First-principles data

With HSE06@PBE, we obtain for trigonal Al3AsP2 in P3m1, #156 a computed smallest direct gap of 3.203 eV. With HSE06 hybrid DFT, we obtain for tetragonal GeP4Sr2 in I-42d, #122 a computed least direct gap of 1.32 eV. With r2SCAN meta-GGA, we obtain for trigonal AlCo2Si2 in P3m1, #156 a lowest plasma frequency of any direction of 3.60 eV, a highest plasma frequency of any direction of 5.00 eV, a root-mean-square Fermi velocity of 6.03 10⁵ m/s, a resistivity times mean free path of 14.4 10⁻¹⁶ Ω m², a resistivity times mean free path, along the best axis of 12.0 10⁻¹⁶ Ω m² and a resistivity times mean free path, along the worst axis of 24.5 10⁻¹⁶ Ω m². With PET-OMAD-S (machine-learned potential), we obtain for trigonal C2NTaZr2 in P-3m1, #164 (remark: without LO-TO splitting) a highest zone-center phonon frequency of 662 cm⁻¹. Calculations on orthorhombic AlB2FeMn in Cmcm, #63 with r2SCAN meta-GGA yield a density of 5.75 g/cm³, an energy above competing phases of -2 meV/atom, a cohesive energy of 5.13 eV/atom and a states at Fermi level of 0.27 per eV per atom. Calculations on antifluorite Li2O (+1.2% biaxial strain in the (111) plane) with DFT (PBEsol) yield a volume of 8.2 Å³ per atom. In the lab, unstrained Li2O (Fm-3m) shows a volume of 8.23 Å³/atom (diffraction). With GW (G0W0@PBE), we obtain for zinc-blende BeSe in F-43m a computed band gap of 3.80 eV. Experiment gives it a band gap of 4.3 eV (adamantine, 300 K). With r2SCAN, for the best-conducting or the mean polarisation, we obtain for monoclinic CaPtSi in P2_1/c, #14 an energy of the lowest plasmon for the best-conducting or the mean polarisation of 14.53 eV. With DFT (PBEsol), we obtain for Cd2ZnTe3 in I-4m2 (remark: doubtful) a static dielectric constant of 12.2. Calculations on hexagonal Hf6Pb2Ru in P-62m, #189 with r2SCAN meta-GGA yield a density of 13.50 g/cm³, an energy above competing phases of 14 meV/atom, a cohesive energy of 5.83 eV/atom and a states at Fermi level of 0.72 per eV per atom. Calculations on monoclinic CrS6Th2V in P2_1/c, #14 with r2SCAN meta-GGA yield a largest atomic moment of 3.24 μB, a magnetisation of 0.00 T and a lead of parallel spins over the best other order of -34 meV per magnetic atom. With r2SCAN meta-GGA, we obtain for Mg2SiO4 in Fd-3m a volume of 9.3 Å³ per atom. When it is measured, the volume is 9.36 Å³/atom (diffraction).